formula & symmetry & system & theory & remark & result & experiment \\
\hline
ScCoSb & P63mc & - & r2SCAN & - & heat of formation -0.63 eV/atom & - \\
AgAlO2 & P63/mmc & Be on Al's site, in equilibrium with the phases into which the crystal would decompose & r2SCAN with HSE06 band edges & further charges may be stable & defect formation energy at mid-gap 1.98 eV & - \\
cubic MoRuNiAl & F-43m & - & r2SCAN+SOC & - & magnetic moment per atom 0.32 μB per atom & - \\
trigonal Hf$_{2}$NbSe$_{2}$Te$_{4}$ & P3m1 & biaxially strained by +3% in the (0001) plane & PBEsol+DMFT & - & long-time d-shell moment in the paramagnet (maximum over sites) 0.338 μ_B; maximum short-time (τ = 0) d-shell moment 1.799 μ_B; mass enhancement factor 1.200 & - \\
tetragonal Ag$_{2}$MgSnS$_{4}$ & I-4 & point defect Sn$_\text{Mg}$ & DD-RSH-CAM & further charges may be stable & (+/2+) thermodynamic transition level above the valence band edge 1.46 eV; (+/2+) thermodynamic transition level below the conduction band edge 1.08 eV; (0/+) thermodynamic transition level above the valence band edge 1.63 eV; donor ionization energy (0/+) 0.91 eV & - \\
rhombohedral BAl$_{6}$N$_{6}$Sb & R3m & - & MS-B86bl & doubtful: it includes the strain energy of another functional's geometry & heat of formation -0.87 eV/atom & - \\
monoclinic Bi$_{2}$O$_{3}$ (bismuth trioxide) & P2$_{1}$/c & - & r2SCAN + SOC & - & magnitude of the valence-band spin splitting 0.00 meV; valence-band linear Rashba/Dresselhaus spin-splitting coefficient 0.00 eV Å; energy separation of the spin-split conduction bands 0.00 meV; spin-splitting coefficient α for conduction electrons 0.00 eV Å & - \\
orthorhombic Ag$_{4}$AuSn & Amm2 & - & r2SCAN & - & avg. Im ε$_{inter}$ for λ from 800 to 2500 nm 57 & - \\
tetragonal CaMg$_{2}$Au$_{2}$ & I4/mmm & point defect In$_\text{Mg}$, 1 out of 10 & r2SCAN & - & substitution energy E$_{sub}$ 0.12 eV & - \\
TmBi & Fm-3m & holes & HSE06 & - & Seebeck coefficient S at T = 900 K and doping concentration 1e+18 cm⁻³ -15 uV/K; Seebeck coefficient S at T = 900 K and doping concentration 1e+19 cm⁻³ -15 uV/K; Seebeck coefficient S at T = 900 K and doping concentration 1e+20 cm⁻³ -13 uV/K; Seebeck coefficient S at T = 900 K and doping concentration 1e+21 cm⁻³ 15 uV/K & - \\
hexagonal FeB$_{2}$ (iron diboride) & P6/mmm & keeping the TaB$_{2}$ lattice & PBEsol & - & lowest zone-center optical phonon frequency (negative if imaginary) 219.7 cm⁻¹ & - \\
rhombohedral Rb$_{3}$U$_{3}$NpS$_{8}$ & R-3m & - & r2SCAN+rVV10 & - & degree of spin polarization of the current 100 % & - \\
(20-3)-oriented monoclinic Bi$_{2}$InSe$_{4}$I surface & C2/m & - & r2SCAN+rVV10 & - & surface energy per unit area 0.26 J/m2 & - \\
tetragonal NaLiCdTiO$_{4}$ & I-4 & - & r2SCAN & - & harmonic average of the effective mass of holes over crystal directions 2.818 m_0; ω$_{max}$(Γ) of the simulation cell 736.2 cm⁻¹ & - \\
monoclinic InGaZnO$_{4}$ (indium gallium zinc oxide) & P2/m & N$_\text{O}$-Va$_\text{Zn}$ pair, ordered mixed crystal & HSE06 & N_O–v_Zn(+3) can rearrange into a lower defect; the host may rearrange around N_O–v_Zn(+3); N_O–v_Zn can rearrange into a lower defect & M$_{tot}$ (q = +3) 0 μ_B & - \\
bütschliite K$_{2}$Ca(CO$_{3}$)$_{2}$ & - & - & optB86b-vdW & - & bulk modulus B 53 GPa & bulk modulus = 48.8 GPa (single crystal, 298 K, single-crystal synchrotron XRD in helium to 6 GPa) \\